We ran r2SCAN on hexagonal MgRh₆P₄ in P6̄m2, #187 and found that its formation energy from the elements is -0.81 eV/atom.

We ran r2SCAN on the (210) surface plane of cubic YCu₄In in F4̄3m, #216 and found that its γ_surf is 1.63 J/m^2.

When the (100) surface of Cu2TeS in Pca21 is calculated with r2SCAN, the γ_surf is 0.26 J/m^2.

When Nb2Al3 in Fdd2 is calculated with r2SCAN, the a-axis length is 9.196 Å, the b-axis lattice constant is 13.24 Å, the c-axis length is 5.340 Å, the theoretical density is 5.449 g/cc and the avg. NN distance r_NN is 2.647 Å.

We ran r2SCAN on RuRh5Ga6 in Immm and found that its bare plasma frequency ω_pl is 4.28 eV, its rms band velocity at the Fermi level is 7.25 ×10⁵ m/s, its resistivity–mean free path product (ρλ) is 22.5 ×10⁻¹⁶ Ω m², its minimum plasma energy ħω_p is 4.07 eV, its maximum plasma frequency is 4.59 eV and its resistivity × MFP along the best axis is 20.3 ×10⁻¹⁶ Ω m².

We ran r2SCAN on RbTl2RuF8 in P2/m and found that its energy above the convex hull is 89 meV/atom, its cohesive energy (E_coh) is 3.69 eV/atom, its theoretical density is 5.11 g/cc and its formation enthalpy with spin-orbit coupling is -2.139 eV/atom.

We ran r2SCAN on La2Pd2Si3 in Cmcm and found that its mean atoms-in-molecules (AIM) basin volume for La is 21.1 Å³, its mean atoms-in-molecules (AIM) basin volume for Pd is 19.6 Å³ and its mean atoms-in-molecules (AIM) basin volume for Si is 19.9 Å³.

When monoclinic Gd₅O₄(SeO₃)₂Br₃ in C2/m, #12 (absolute temperature 300 K) is calculated with r2SCAN, the median group speed of heat-carrying modes in the direction of poorest heat conduction is 1.2 km/s and the median lifetime of the phonons responsible for heat conduction along the hardest heat-flow direction is 9.8 ps.

When La-site Zr (ZrLa) in orthorhombic La₄SiO₈ in Pnma, #62 (4c position, (x, y, z) = (0.01, 0.25, 0.01)) is calculated with HSE06, the transition level ε(+/0) measured from the VBM is 4.81 eV, the transition level ε(+/0) measured down from the CBM is 0.89 eV, the transition level ε(0/−) measured from the VBM is 4.96 eV, the transition level ε(0/−) measured down from the CBM is 0.74 eV, the transition level ε(−/2−) measured from the VBM is 5.35 eV and the transition level ε(−/2−) measured down from the CBM is 0.35 eV.

When R3̄m Pt₃Te₄(0001) deposited on Pnma TiSi(210) is calculated with r²SCAN+rVV10, the work of separation is 1.10 J/m^2, the shortest nearest-neighbor distance across the interface is 2.62 Å and the ΔΦ (Pt₃Te₄ relative to TiSi) is 0.34 eV.

We ran r2SCAN on L12 MgPt₃ and found that its formation energy from the elements is -0.62 eV/atom. Experimentally, MgPt3 (Pm-3m) has a formation enthalpy of -178 kJ/mol (powder, 298 K, solution calorimetry in tin).

We ran r2SCAN on rhombohedral Zr₃VSe₆ in R3̄, #148 and found that its B_0 is 59 GPa.

We ran r²SCAN+rVV10 on MgGa2Te4 in R-3m (at 300 K) and found that its median mean free path (MFP) of heat-conducting phonons is 37 nm, its κ-weighted median phonon speed is 1.7 km/s and its median phonon scattering time for heat-carrying modes is 20 ps.

We ran r²SCAN+SOC on β1-Cu₃Al in Fm3̄m, #225 (remark: The undoped crystal's own electrons and holes change the coefficient by 10 μV/K or more up to 10²¹ per cm³ at 300 K, up to 10²¹ at 600 K and up to 10²¹ at 900 K, and the second set's often at heavier doping and lower temperature too. Those values hang on the overlap, and on giving electrons and holes the same relaxation time. r2SCAN can close a real gap) and found that its relaxation-time-normalized electrical conductivity of the undoped crystal at 300 K is 1700 ×10¹⁸ per Ω m s, its relaxation-time-normalized electrical conductivity of the undoped crystal at 600 K is 1700 ×10¹⁸ per Ω m s and its relaxation-time-normalized electrical conductivity of the undoped crystal at 900 K is 1700 ×10¹⁸ per Ω m s.

When cubic VPt₂Ga in Fm3̄m, #225 (lattice fixed to that of VNi₂Ga) is calculated with LDA (remark: doubtful), the single-crystal elastic constant C11 is 456.3 GPa, the single-crystal elastic constant C12 is 665.0 GPa and the single-crystal elastic constant C44 is 182.9 GPa.

We ran r²SCAN with HSE06 band edges on Al-site Ta (TaAl) in monoclinic Al₇BN₈ in Cm, #8 (4b position, fractional coordinates 0.34, 0.24, 0.17, optimal growth conditions for forming the defect) and found that its formation energy E_f of the defect with charge -4 for a Fermi level at the top of the valence band is 23.24 eV.

We ran r2SCAN on rhombohedral Ca₃Rh₇B₂ in R3̄m, #166 and found that its formation energy from the elements is -0.53 eV/atom.

When monoclinic LiFeW₂O₈ in C2/c, #15 is calculated with r²SCAN+U, the mean Fe spin moment together with the spin it induces in its surroundings is 5 Bohr magnetons.

We ran LAK on rhombohedral BiScO₃ in R3m, #160 and found that its directionally averaged hole effective mass (harmonic mean) is 2.552 mₑ.

We ran r2SCAN on cubic SrCaAuSb in F4̄3m, #216 and found that its directionally averaged hole effective mass (harmonic mean) is 0.122 mₑ, its G_Hill is 22.66 GPa, its isotropic Young's modulus in the Voigt–Reuss–Hill (VRH) scheme is 58.13 GPa, its single-crystal elastic constant C11 is 95.69 GPa and its single-crystal elastic constant C12 is 19.00 GPa.

We ran PBEsol on LuGaO3 in R32 and found that its formation energy from the elements is -2.66 eV/atom.

We ran r2SCAN on the (111) surface plane of B2 RhIn (a half layer of In termination above Rh) and found that its γ_surf is 1.51 J/m^2.

We ran r2SCAN on tetragonal LaPuZn₂Sb₂O₂ in P4mm, #99 and found that its maximum spin moment within an atomic sphere is 4.38 Bohr magnetons.

We ran r2SCAN on tetragonal NpPd₅Al₂ in I4/mmm, #139 and found that its net magnetic moment μ is 0.00 μ_B/atom.

We ran r2SCAN on monoclinic Pd₄Pt₃ in C2/m, #12 and found that its formation energy from the elements is 0.04 eV/atom.

When IrGeP in Pmn21 is calculated with r2SCAN, the 11 component of the elastic stiffness tensor in Voigt notation is 303 GPa, the 12 component of the elastic stiffness tensor in Voigt notation is 116 GPa, the 13 component of the elastic stiffness tensor in Voigt notation is 47.5 GPa, the 22 component of the elastic stiffness tensor in Voigt notation is 360 GPa, the 23 component of the elastic stiffness tensor in Voigt notation is 121 GPa and the 33 component of the elastic stiffness tensor in Voigt notation is 442 GPa.

We ran r2SCAN on monoclinic MgNbF₆ in C2/m, #12 and found that its effective mass of holes in the b direction is 26 mₑ.

We ran r²SCAN+U on Mg2MnF6 in P42/mnm and found that its shear modulus is 44 GPa and its Young's modulus is 115 GPa.

We ran r2SCAN on tetragonal V₅W₁₁ in P4/mmm, #123 and found that its bare plasma frequency ω_pl is 6.56 eV, its rms band velocity at the Fermi level is 7.64 ×10⁵ m/s, its resistivity–mean free path product (ρλ) is 9.36 ×10⁻¹⁶ Ω m², its minimum plasma energy ħω_p is 6.55 eV, its maximum plasma frequency is 6.60 eV and its resistivity × MFP along the best axis is 9.26 ×10⁻¹⁶ Ω m².

We ran r2SCAN on triclinic Dy₂Zn(SO₄)₂(TeO₃)₂ in P1̄, #2 and found that its Dy 5d orbital occupancy per atom is 1.1, its barycentre of the filled part of the Dy 5d band referenced to the valence band edge E_v is -3.59 eV, its Zn 3d orbital occupancy per atom is 9.9, its barycentre of the filled part of the Zn 3d band referenced to the valence band edge E_v is -3.96 eV, its Te 5s orbital occupancy per atom is 1.3 and its barycentre of the filled part of the Te 5s band referenced to the valence band edge E_v is -7.77 eV.

When hexagonal Mo₄AlSiN₂ in P6̄m2, #187 is calculated with r²SCAN+rVV10 (remark: doubtful: it includes the strain energy of another functional's geometry), the formation energy from the elements is -0.26 eV/atom.

When ZrNb3C2N2 in P4/mmm is calculated with PBEsol, the B_0 is 305 GPa.